DFT results

Ti2W in Cmcm was studied in r2SCAN+SOC, where its formation energy equals 0.14 eV per atom. Lu2CS in P6_3/mmc, no. 194 was studied in r²SCAN, where its formation energy equals -1.59 eV per atom. the yttrium magnesium copper germanide Y2MgCu3Ge4 in P-4m2, no. 115 was studied in r²SCAN, where its formation energy equals -0.51 eV per atom. Sr4Mo3O10 in I4/mmm was studied in r2SCAN+rVV10, where its formation energy equals -2.74 eV per atom. Within MACE-MPA-0 (machine-learned potential), the lanthanum nickel arsenide LaNiAs in I4_1md, no. 109 is found to have a formation energy of -1.07 eV per atom. Cs2Ba2(CO3)3 in I2_13, no. 199 was studied in r²SCAN, where its formation energy equals -2.24 eV per atom. Within r²SCAN, dititanium nitride in Fd-3m, no. 227 is found to have a formation energy of -1.37 eV per atom. Measurements on Ti2N (P42/mnm) find a formation enthalpy of -397.4 kJ/mol, or -1.373 eV/atom (handbook value quoted as experimental). Within GGA-PBEsol, TaTiVN3 in P-6 is found to have a formation energy of -1.33 eV per atom. C2H6Cd in P21/c was studied in r2SCAN+rVV10, where its formation energy equals -0.02 eV per atom. Within r²SCAN, SnGeO4 in Cm, no. 8 is found to have a formation energy of -1.67 eV per atom. intermetallic WCrAl2 in F-43m, no. 216 was studied in r²SCAN, where its formation energy equals -0.02 eV per atom. Within rev-vdW-DF2, intermetallic Na5Sn2 in R-3m, no. 166 is found to have a formation energy of -0.21 eV per atom.